Computed values

Zr₂Cr₃Si₅ (space group Fmmm) by r2SCAN -> density 5.24 g/cm³, energy above competing phases 340 meV/atom, cohesive energy 4.71 eV/atom, states at Fermi level 0.50 per eV per atom
hexagonal MnNiSi, external pressure of 1.5 GPa by PBEsol -> change in volume -0.758 %
Ag₂Au₄Ga (space group Cmmm) by r2SCAN -> interband ε2 (0.5 eV) 80, interband ε2 (0.75 eV) 76, interband ε2 (1 eV) 54, interband ε2 (1.25 eV) 28, interband ε2 (1.5 eV) 15, interband ε2 (2 eV) 10
Cd₃BeSe₄ (space group I4̄2m) by r2SCAN -> largest coupling of a longitudinal thickness vibration 0.3 %, largest longitudinal piezoelectric strain coefficient 2.7 pC/N, largest longitudinal piezoelectric stress coefficient 0.16 C/m², largest transverse coefficient e31,f of a clamped film 0.15 C/m², largest longitudinal piezoelectric voltage coefficient 30.4 mV m/N, largest harvesting figure e31,f²/ε 0.3 GPa
MgFePt₆ (space group P4/mmm), (112) facet by r2SCAN -> surface energy 1.75 J/m²
MgNb₃Se₆ (space group P6₃22) by r2SCAN -> interband ε2 (3 eV) 9.0, interband ε2 (5 eV) 11
Mg₈Ag₆Sn (space group R3̄) by r2SCAN -> mean Bader basin volume (Mg) 8.1 Å³, mean Bader basin volume (Ag) 36.9 Å³, mean Bader basin volume (Sn) 28.1 Å³
NaNiPu₂S₄ (space group Cmcm) by r2SCAN -> states at the Fermi level 0.40 per eV per atom
K₄Si₂₃ clathrate by BLYP -> energy of formation 0.04 eV per atom
Ba₂NiCuSb₂ (space group P6̄m2) by r2SCAN+rVV10 (remark: metallic, and in good metals electrons carry most of the heat) -> bulk over shear modulus 1.90, longitudinal sound speed 3.86 km/s, transverse sound speed 2.15 km/s, mean sound speed 2.39 km/s, Debye temperature 234 K, minimum lattice thermal conductivity 0.49 W/(m K)
Ca₄Po₃Te (space group Pm3̄m), (001) biaxial strain, ε_∥ = +3.6%, ε_⊥ = 0 by HSE06 -> computed smallest direct gap 2.325 eV
ZnInVCl6 (space group C2) by r2SCAN+U+rVV10 shifted to the HSE06 gap -> refractive index at 589 nm (at 36° from c) 1.47, refractive index at 589 nm (at 34° from a) 1.98, refractive index at 589 nm (along b) 2.07
GaN/In₀.₃₇₅Al₀.₆₂₅N heterojunction grown on ZnO(101̄0) by HSE06+SOC -> computed first layer's gap 3.047 eV, computed second layer's gap 2.913 eV
KGdZnS₃ (space group Cmcm) by HSE06 -> computed least direct gap 3.72 eV
Fe₅B₆ (space group Cmmm) by r2SCAN -> resistivity times mean free path along worst axis 34.6 ×10⁻¹⁶ Ω m², spin polarisation of current -2 %
NaMgSb (space group P4/nmm) by r2SCAN and r2SCAN+rVV10 -> highest polar longitudinal frequency 288 cm-1
Ni₃GeO₅ (space group P2₁/c) by r2SCAN+U -> largest atomic moment 1.68 μB, magnetisation 0.00 T, lead of parallel spins over the best other order -44 meV per magnetic atom
Ba₂Sn (space group Pnma) by r2SCAN+SOC (remark: The undoped crystal's own electrons and holes change the coefficient by 10 μV/K or more up to 10¹⁹ per cm³ at 600 K and up to 10²⁰ at 900 K, and the second set's often at heavier doping and lower temperature too. Those values, of which some even have their sign reversed, hang on the gap, and on giving electrons and holes the same relaxation time. r2SCAN usually makes a gap too narrow. HSE06 gives these bands a gap of 0.38 eV) -> undoped conductivity over relaxation time (300 K) 0.010 ×10¹⁸ per Ω m s, undoped conductivity over relaxation time (600 K) 0.28 ×10¹⁸ per Ω m s, undoped conductivity over relaxation time (900 K) 1.1 ×10¹⁸ per Ω m s
cubic ZrN(100) with a cubic Mo₃Ga(100) overlayer by r2SCAN+rVV10 -> work of separation 2.83 J/m², shortest distance across 2.11 Å, contact potential 1.77 eV
K₂InGaSn₄ (space group Cc) by r2SCAN+rVV10 -> volume 30.0 Å³ per atom
NaPb₂PuBr₈ (space group P1̄) by r2SCAN+U -> mean Bader basin volume (Na) 10.1 Å³, mean Bader basin volume (Pb) 25.9 Å³, mean Bader basin volume (Pu) 21.8 Å³, mean Bader basin volume (Br) 42.2 Å³
Au₂TiAl (space group Fm3̄m), (100) facet, outermost layer TiAl, subsurface 2 Au by r2SCAN -> work function 3.94 eV
SrRu₂Ge₂ (space group I4/mmm) by TASK -> density of states within about 0.2 eV of the Fermi level 0.350 states/eV per atom
Nb₆InBi (space group Pm3̄) by r2SCAN -> interband ε2 (3 eV) 21, interband ε2 (5 eV) 9.7
PbSn₂Be₂Te₅ (space group I4mm) by PBEsol -> energy of formation -0.03 eV per atom
CoCl₂ (cobaltous chloride) (space group P3̄m1) by QSGW -> computed band gap 7.70 eV [experiment: CoCl2 (R-3m): optical gap = 3.35 eV (single crystal, charge-transfer absorption edge)]
Hf₆RuN (space group P1̄) by r2SCAN -> field gradient Vzz (Ru) 13.6 ×10²¹ V/m², field gradient's asymmetry (Ru) 0.11, quadrupole coupling size (Ru) 151 MHz, highest NQR line (Ru) 45.1 MHz, field gradient Vzz (N) -1.66 ×10²¹ V/m², field gradient's asymmetry (N) 0.80
ZnS, Ti migration by the interstitial mechanism, zinc-blende, charge +1, unpaired electrons: 3 by HSE06 (remark: If the spin changes on the way, to 1 unpaired electrons, the barrier in r2SCAN could be as low as 1.22 eV; If the spin changes on the way, to 1 unpaired electrons, the barrier in HSE06 could be as low as 1.34 eV; this method missed its lab check) -> migration barrier (in all three dimensions) 1.52 eV
Na₂CeNpBr₈ (space group P1̄) by r2SCAN+U -> sizes of spin moments (with spin-orbit coupling, Ce) 1.00 μB, sizes of spin moments (with spin-orbit coupling, Np) 3.61 μB, net spin moment (with spin-orbit coupling) 4.87 μB per formula unit
MnIn₂GeO₆ (space group R3) by r2SCAN+U -> mean spins with what they induce (Mn) 5 μB
AuBi (space group Fm3̄m) by r2SCAN+rVV10 -> colour CIELAB (L*) 92, colour CIELAB (a*) 0.00, colour CIELAB (b*) -2, colour CIELAB (C*) 2
Fe₂AgGe (space group P3̄) by r2SCAN (remark: the magnetic order is undecided) -> largest atomic moment 2.67 μB, magnetisation 1.01 T, size of the spin polarisation at Fermi level 9 %, lead of parallel spins over the best other order 2 meV per magnetic atom